{"formula": "intermetallic Ni2PtAl3", "sg": "P3m1, no. 156", "xc": "PBEsol+DMFT", "electronic specific-heat coefficient γ [mJ/(mol K²)]": 8.040}
{"formula": "TiMoAs2", "sg": "P-3m1", "xc": "r2SCAN meta-GGA", "ΔE_hull [meV/atom]": 81, "cohesive energy [eV atom⁻¹]": 4.62, "total density of states (TDOS) at E_F [per eV per atom]": 0.46, "unenhanced Sommerfeld coefficient γ [mJ/(mol K²)]": 4.36, "ρ_calc [g/cc]": 7.40}
{"formula": "Ca2Mn3O8 (calcium manganese oxide)", "sg": "C2/m, no. 12", "xc": "a learned potential, harmonic, on a structure that the potential relaxed and DFT didn't", "first phononic band gap edge ratio from a machine-learned interatomic potential (upper/lower, 1 when there is no gap)": 1, "zero-point energy from a machine-learned potential [meV/atom]": 74.5, "vibrational contribution to the entropy at T = 298 K (ML potential) [J/(mol K)]": 199}
{"formula": "intermetallic CaMg3Ir", "sg": "P21/m, no. 11", "xc": "r2SCAN meta-GGA", "ΔE_hull [meV/atom]": 98, "cohesive energy [eV atom⁻¹]": 3.10, "total density of states (TDOS) at E_F [per eV per atom]": 0.38, "unenhanced Sommerfeld coefficient γ [mJ/(mol K²)]": 4.55, "ρ_calc [g/cc]": 4.47, "DFT+SOC formation energy [eV atom⁻¹]": -0.218}
{"formula": "ZrV2P (zirconium vanadium phosphide)", "sg": "Cmcm, no. 63", "xc": "r2SCAN meta-GGA", "ΔE_hull [meV/atom]": 45, "cohesive energy [eV atom⁻¹]": 5.47, "total density of states (TDOS) at E_F [per eV per atom]": 0.46, "unenhanced Sommerfeld coefficient γ [mJ/(mol K²)]": 4.32, "ρ_calc [g/cc]": 6.13}
{"formula": "MgTa2S4 (magnesium tantalum sulfide)", "sg": "Imm2, no. 44", "xc": "r2SCAN meta-GGA", "constant-volume heat capacity (Cv, 50 K) [J/(mol K)]": 25.9, "constant-volume heat capacity (Cv, 100 K) [J/(mol K)]": 72.8, "constant-volume heat capacity (Cv, 200 K) [J/(mol K)]": 131.6, "constant-volume heat capacity (Cv, 298 K) [J/(mol K)]": 152.6, "constant-volume heat capacity (Cv, 600 K) [J/(mol K)]": 168.7, "constant-volume heat capacity (Cv, 1000 K) [J/(mol K)]": 172.2}
{"formula": "Mo2RhIr", "sg": "Pmmm", "xc": "PET-OMAD-S (machine-learned potential)", "lowest optical phonon frequency at Γ (imaginary shown as negative) [cm⁻¹]": 116.0, "mean linear thermal expansivity at 300 K [10⁻⁶/K]": 7.758, "overall Grueneisen parameter (T = 300 K)": 2.355, "constant-pressure heat capacity at 300 K [J/(mol K)]": 96.28, "298.15 K entropy [J/(mol K)]": 130.80}
{"formula": "TaNbMnFe", "sg": "F-43m", "xc": "r2SCAN meta-GGA", "ΔE_hull [meV/atom]": 87, "cohesive energy [eV atom⁻¹]": 5.57, "total density of states (TDOS) at E_F [per eV per atom]": 0.55, "unenhanced Sommerfeld coefficient γ [mJ/(mol K²)]": 5.24, "ρ_calc [g/cc]": 11.18, "DFT+SOC formation energy [eV atom⁻¹]": -0.008}
{"formula": "intermetallic RuSn2", "sg": "I4/mcm, no. 140", "case": "-1.6% (100) biaxial strain", "xc": "PBEsol+DMFT", "electronic specific-heat coefficient γ [mJ/(mol K²)]": 5.391}
{"formula": "glassy Ga28Zn15.1O57", "xc": "r2SCAN+rVV10", "remark": "a learned potential made the glass", "phonon entropy S_ph (T = 300 K) [k_B per atom]": 2.49, "zero-point vibrational energy [meV/atom]": 67.1}
{"formula": "FeS", "sg": "P63/mmc", "experiment": "FeS (P4/nmm): Sommerfeld coefficient 3.8 mJ/(mol K²) (from 0.4 to 15 K, from the heat capacity, on crystals)", "xc": "PBEsol+DMFT", "electronic specific-heat coefficient γ [mJ/(mol K²)]": 10.556}
{"formula": "Ba3Ga2SnGe (barium gallium tin germanide)", "sg": "Imm2, no. 44", "xc": "r2SCAN meta-GGA", "ΔE_hull [meV/atom]": 9, "cohesive energy [eV atom⁻¹]": 3.40, "total density of states (TDOS) at E_F [per eV per atom]": 0.32, "unenhanced Sommerfeld coefficient γ [mJ/(mol K²)]": 5.32, "ρ_calc [g/cc]": 5.31, "DFT+SOC formation energy [eV atom⁻¹]": -0.702}
{"formula": "Rb3KPd2As2 (rubidium potassium palladium arsenide)", "sg": "Pm, no. 6", "xc": "r2SCAN+rVV10", "ΔE_hull [meV/atom]": 2, "cohesive energy [eV atom⁻¹]": 2.76, "total density of states (TDOS) at E_F [per eV per atom]": 0.31, "unenhanced Sommerfeld coefficient γ [mJ/(mol K²)]": 5.84, "ρ_calc [g/cc]": 4.66}
{"formula": "intermetallic Ti13Sn3", "sg": "Pm, no. 6", "xc": "r2SCAN meta-GGA", "ΔE_hull [meV/atom]": 28, "cohesive energy [eV atom⁻¹]": 4.65, "total density of states (TDOS) at E_F [per eV per atom]": 0.79, "unenhanced Sommerfeld coefficient γ [mJ/(mol K²)]": 29.9, "ρ_calc [g/cc]": 5.67, "DFT+SOC formation energy [eV atom⁻¹]": -0.230}
{"formula": "Sr3Ni3Cu", "sg": "Cmcm", "xc": "r2SCAN meta-GGA", "ΔE_hull [meV/atom]": 106, "cohesive energy [eV atom⁻¹]": 3.27, "total density of states (TDOS) at E_F [per eV per atom]": 0.64, "unenhanced Sommerfeld coefficient γ [mJ/(mol K²)]": 10.50, "ρ_calc [g/cc]": 5.44}
{"formula": "intermetallic Nb14VGa", "sg": "P4/mmm, no. 123", "xc": "r2SCAN meta-GGA", "ΔE_hull [meV/atom]": 48, "cohesive energy [eV atom⁻¹]": 6.13, "total density of states (TDOS) at E_F [per eV per atom]": 1.26, "unenhanced Sommerfeld coefficient γ [mJ/(mol K²)]": 47.5, "ρ_calc [g/cc]": 8.36}
{"formula": "MnAlTe4 (manganese aluminum telluride)", "sg": "P2/m, no. 10", "xc": "r2SCAN+rVV10", "ΔE_hull [meV/atom]": 74, "cohesive energy [eV atom⁻¹]": 3.22, "total density of states (TDOS) at E_F [per eV per atom]": 0.44, "unenhanced Sommerfeld coefficient γ [mJ/(mol K²)]": 6.24, "ρ_calc [g/cc]": 6.12, "DFT+SOC formation energy [eV atom⁻¹]": -0.357}
{"formula": "intermetallic MgNi2Al", "sg": "P4/mmm, no. 123", "xc": "GGA-PBEsol", "lowest optical phonon frequency at Γ (imaginary shown as negative) [cm⁻¹]": 107.5, "mean linear thermal expansivity at 300 K [10⁻⁶/K]": 13.73, "overall Grueneisen parameter (T = 300 K)": 1.829, "constant-pressure heat capacity at 300 K [J/(mol K)]": 93.08, "298.15 K entropy [J/(mol K)]": 107.28}
{"formula": "intermetallic TaPd", "sg": "P4/nmm, no. 129", "xc": "PBEsol+DMFT", "electronic specific-heat coefficient γ [mJ/(mol K²)]": 2.314}
{"formula": "intermetallic Zr4Co3", "sg": "C2/m, no. 12", "xc": "r2SCAN meta-GGA", "ΔE_hull [meV/atom]": 173, "cohesive energy [eV atom⁻¹]": 5.38, "total density of states (TDOS) at E_F [per eV per atom]": 0.70, "unenhanced Sommerfeld coefficient γ [mJ/(mol K²)]": 11.62, "ρ_calc [g/cc]": 7.11}
{"formula": "intermetallic Nb12ZnAl3", "sg": "Pmmm, no. 47", "xc": "r2SCAN meta-GGA", "ΔE_hull [meV/atom]": 46, "cohesive energy [eV atom⁻¹]": 5.76, "total density of states (TDOS) at E_F [per eV per atom]": 1.27, "unenhanced Sommerfeld coefficient γ [mJ/(mol K²)]": 47.8, "ρ_calc [g/cc]": 7.56}
{"formula": "intermetallic Ti4FeRu5", "sg": "P4/mmm, no. 123", "xc": "r2SCAN meta-GGA", "ΔE_hull [meV/atom]": 8, "cohesive energy [eV atom⁻¹]": 6.15, "total density of states (TDOS) at E_F [per eV per atom]": 0.27, "unenhanced Sommerfeld coefficient γ [mJ/(mol K²)]": 6.4, "ρ_calc [g/cc]": 8.80}
{"formula": "intermetallic PdPt5Sn2", "sg": "Pbam, no. 55", "xc": "r2SCAN meta-GGA", "ΔE_hull [meV/atom]": 0.0, "cohesive energy [eV atom⁻¹]": 5.30, "total density of states (TDOS) at E_F [per eV per atom]": 0.28, "unenhanced Sommerfeld coefficient γ [mJ/(mol K²)]": 5.28, "ρ_calc [g/cc]": 16.86, "DFT+SOC formation energy [eV atom⁻¹]": -0.386}
{"formula": "SrFeIrP2 (strontium iron iridium phosphide)", "sg": "I-4m2, no. 119", "xc": "r2SCAN meta-GGA", "ΔE_hull [meV/atom]": 74, "cohesive energy [eV atom⁻¹]": 4.91, "total density of states (TDOS) at E_F [per eV per atom]": 0.75, "unenhanced Sommerfeld coefficient γ [mJ/(mol K²)]": 8.80, "ρ_calc [g/cc]": 7.27, "DFT+SOC formation energy [eV atom⁻¹]": -0.833}
{"formula": "intermetallic TiTaFePt", "sg": "F-43m, no. 216", "xc": "PBEsol+DMFT", "electronic specific-heat coefficient γ [mJ/(mol K²)]": 39.820}
{"formula": "La1 Mn1 O6 Sb1", "sg": "P312, no. 149", "xc": "a learned potential, harmonic, at constant volume, without any electrons' part, on a structure that the potential relaxed and DFT didn't", "harmonic vibrational heat capacity at T = 298 K using a machine-learning force field (MLFF) [J/(mol K)]": 163.8}
{"formula": "intermetallic La2CuAl7", "sg": "P-4m2, no. 115", "xc": "r2SCAN meta-GGA", "ΔE_hull [meV/atom]": 41, "cohesive energy [eV atom⁻¹]": 4.11, "total density of states (TDOS) at E_F [per eV per atom]": 0.28, "unenhanced Sommerfeld coefficient γ [mJ/(mol K²)]": 6.5, "ρ_calc [g/cc]": 4.29}
{"formula": "orthorhombic CrB", "experiment": "linear thermal expansion coefficient 12.3 10⁻⁶/K (300 to 1300 K), heat capacity 35.84 J/(mol K) (298.16 K), standard entropy 24.1 J/(mol K) (298 K)", "xc": "r2SCAN meta-GGA", "lowest optical phonon frequency at Γ (imaginary shown as negative) [cm⁻¹]": 284.1, "mean linear thermal expansivity at 300 K [10⁻⁶/K]": 5.440, "overall Grueneisen parameter (T = 300 K)": 1.545, "constant-pressure heat capacity at 300 K [J/(mol K)]": 34.28, "298.15 K entropy [J/(mol K)]": 25.94}
{"formula": "intermetallic WCo4Al3", "sg": "I4/mmm, no. 139", "xc": "PBEsol+DMFT", "electronic specific-heat coefficient γ [mJ/(mol K²)]": 45.784}
{"formula": "NaCu3F7 (sodium copper fluoride)", "sg": "C2/c, no. 15", "xc": "r2SCAN meta-GGA", "constant-volume heat capacity (Cv, 50 K) [J/(mol K)]": 53, "constant-volume heat capacity (Cv, 100 K) [J/(mol K)]": 125, "constant-volume heat capacity (Cv, 200 K) [J/(mol K)]": 204, "constant-volume heat capacity (Cv, 298 K) [J/(mol K)]": 235, "constant-volume heat capacity (Cv, 600 K) [J/(mol K)]": 263, "constant-volume heat capacity (Cv, 1000 K) [J/(mol K)]": 271}
{"formula": "Y4ZnS2 (yttrium zinc sulfide)", "sg": "Cmcm, no. 63", "xc": "r2SCAN, harmonic", "band-edge frequency ratio f_upper/f_lower of the first phononic bandgap calculated with r2SCAN (1 if no gap exists)": 1.56, "zero-point energy (r2SCAN) [meV/atom]": 31.3, "r2SCAN phonon entropy S_ph(298 K) [J/(mol K)]": 239.4}
{"formula": "half-Heusler TiNiSb", "xc": "PBEsol+DMFT", "electronic specific-heat coefficient γ [mJ/(mol K²)]": 8.835}